Computed values

According to PBEsol+DMFT, cubic perovskite BaMoO3 (space group Pm-3m) has a largest lasting moment of a d shell in the paramagnet of 0.491 μB and a largest instantaneous moment of a d shell of 1.792 μB. At the optB88-vdW level, WK$_{2}$O$_{4}$ (space group C2/m) shows a volume of 18.2 Å³/atom. In the lab, it shows a volume of 18.36 Å³/atom (diffraction).